What is the ionization potential of aluminum (Al)? It is 578 kJ/mol. In the gas phase, silicon (Si) has an ionization potential of 787 kJ/mol as a free atom.